Simulation summary

Rh6MnSiAs3 (P-6m2, hexagonal) by DFT (r2SCAN) → incompressibility 203 GPa
In3Se3S (R-3m, rhombohedral) by DFT (r2SCAN) → incompressibility 55 GPa
MnRu4Ge3 (I4/mmm) by DFT (r2SCAN) → incompressibility 228 GPa
Rh5Sr2B4 (Fmmm, orthorhombic) by DFT (r2SCAN) → incompressibility 162 GPa
Pd3NiS4 (P4_2/m, tetragonal) by DFT (r2SCAN) → incompressibility 125 GPa
InZn2La2 (P4/mbm, tetragonal) by DFT (r2SCAN) → incompressibility 53 GPa
Al2InSb3 (Imm2, orthorhombic) by DFT (PBEsol) → incompressibility 50 GPa
C49 TiSi2 (Cmcm) by DFT (r2SCAN) → incompressibility 135 GPa; vs expt.: TiSi2 (Fddd): bulk modulus 148.9 GPa (single crystal, Hill average of Nakamura's measured elastic constants)